Calculated properties

Experiment gives ErAuSn (F-43m) a volume of 24.02 Å³/atom (diffraction). DFT-r2SCAN predicts that half-Heusler ErAuSn in F-43m has an average volume per atom of 24.4 Å³ per atom.
r²SCAN+U predicts that CrVCl4 in C2/c has a CBM effective mass of 2.80 m0.
When unstrained LiLa2RuO6 (P21/c) is measured, the volume is 12.20 Å³/atom (diffraction). PET-OMat-S+D3(BJ) (machine-learned potential) gives double perovskite LiLa2RuO6 (+1% [100] uniaxial strain) an average volume per atom of 12.2 Å³ per atom.
r²SCAN+SOC gives antiperovskite Ca3SnO (remark: The undoped crystal's own electrons and holes change the coefficient by 10 μV/K or more up to 10¹⁸ per cm³ at 300 K, up to 10¹⁹ at 600 K and up to 10¹⁹ at 900 K, and the second set's often at heavier doping and lower temperature too. Those values hang on the gap, and on giving electrons and holes the same relaxation time. r2SCAN usually makes a gap too narrow. HSE06 gives these bands a gap of 0.23 eV) a Seebeck coefficient S (undoped, DOS scattering, 600 K) of 27 uV/K and a Seebeck coefficient S (undoped, DOS scattering, 900 K) of 25 uV/K.
DFT-r2SCAN gives Ca2Pd3AgAs4 in P-4m2 a formation energy of -0.70 eV atom⁻¹.
PET-MAD-S 1.6 (machine-learned potential) predicts that CsAg2CdF5 in Immm (remark: without LO-TO splitting) has a highest optical phonon frequency at Γ of 460 cm-1.
r²SCAN+rVV10 gives V3Si2O8 in P21/c a crystal density of 3.99 g/cc, a ΔE vs. competing phases of 51 meV/atom and a crystal binding energy relative to isolated atoms of 6.40 eV atom⁻¹.
r²SCAN+rVV10 gives C8H12Br2N5ORe in P-1 a formation energy of -0.12 eV atom⁻¹.
r²SCAN with the coupling to phonons predicts that Ti3NbN4 in Pm-3m has a Sommerfeld constant from r2SCAN with any spin-orbit coupling correction included of 17.87 mJ/(mol K²).
DFT-r2SCAN predicts that chalcopyrite CuGaS2 in I-42d has a centroid of the occupied S 3p PDOS (E_VBM = 0) of -4.33 eV.
DFT (LDA) gives In3GaSe3S in R3m ([11-20]–[0001] shear strain: +3.6%) a hole effective mass (harmonic mean over directions) of 0.131 m0.
r²SCAN+rVV10 with HSE06 band edges predicts that N on Se's site in Zn2SnSe4 in I-4 (remark: further charges may be stable) has a FWHM at 300 K of the luminescence from electron capture by a centre of charge 0 of 0.32 eV.